Calculated properties

γ-CuBr [F-43m]; DFT (LDA); cell volume per atom 20.8 Å³/atom; vs measured: volume = 23.09 Å³/atom (diffraction)
K4ZnAs2 [R-3m]; DFT (LDA) (remark: doubtful); directionally averaged hole effective mass (harmonic mean) 2.143 m_0
orthorhombic ULiSiO5 [Pnma]; DFT-r2SCAN; ρ_calc 5.30 g/cm³; decomposition energy (negative if stable) 6 meV per atom; cohesive energy per atom 6.37 eV/atom
cadmium thiogallate (Ga2CdS4), at 6 GPa; DFT-PBEsol; directionally averaged hole effective mass (harmonic mean) 0.379 m_0; Voigt–Reuss–Hill shear modulus 25.94 GPa; Hill-averaged Young's modulus 69.04 GPa; elastic stiffness coefficient c11 89.02 GPa; elastic stiffness coefficient c12 48.80 GPa; vs measured: Ga2CdS4 (I-4) at ambient pressure: hole mass = 0.59 m_e (single crystal, 10 K, analysis of measured exciton spectra)
lime (CaO), -1.6% strain applied along the [111] axis; PBE0@PBE; computed energy band gap 6.31 eV; vs measured: unstrained CaO (Fm-3m): band gap = 7.0 eV
tetragonal Fe2Mn2Ge [I4/mmm]; DFT-r2SCAN; total magnetic moment per atom 0.00 μB/atom
O3-ScNaO2, at 2 GPa; DFT-PBEsol (remark: doubtful; without LO-TO splitting); highest-frequency Γ mode without LO–TO splitting 538 1/cm
trigonal GaInN2 [P3m1]; PBE0; computed minimum direct band gap 2.106 eV; vs measured: In0.5Ga0.5N (alloy, wurtzite, P63mc): band gap = 1.75 eV (film, 295 K, optical absorption)
LiZn2ReN4 [Pmn21]; DFT-PBE; total magnetic moment per atom 0.00 μB/atom
tetragonal ZnMgO2 [P4/mmm]; DFT-PBEsol; elastic stiffness coefficient c13 121.8 GPa; elastic stiffness coefficient c33 280.3 GPa; elastic stiffness coefficient c44 111.3 GPa; Poisson's ratio (Hill) 0.266; longitudinal wave speed c_L in a polycrystal 7.548 km s⁻¹; transverse wave speed c_T in a polycrystalline solid 4.259 km s⁻¹
tetragonal SrTlF5 [P4/mmm]; DFT-r2SCAN; ρ_calc 7.12 g/cm³; cohesive energy per atom 4.14 eV/atom
Tl3GaF6 [P-31c]; DFT-PBE; ρ_calc 6.18 g/cm³; cohesive energy per atom 3.72 eV/atom
tetragonal Co2LaB2 [I4/mmm], +3% strain along the [001] axis, no transverse cell relaxation; DFT-PBEsol; bulk resistivity × MFP, c direction 11.51 10⁻¹⁶ Ω m²; strain energy E_s 6.794 meV per atom; uniaxial stress σ (positive in tension) 5.545 GPa
CaNb2As2P [P-3m1]; DFT-PBE; ΔH_f -0.80 eV/atom
Cs3BiBr6 [P21/c]; r2SCAN+rVV10; ΔH_f -1.59 eV/atom
Ta2GeSi3 [P4mm]; PET-MAD-S 1.6 (machine-learned potential); cell volume per atom 14.7 Å³/atom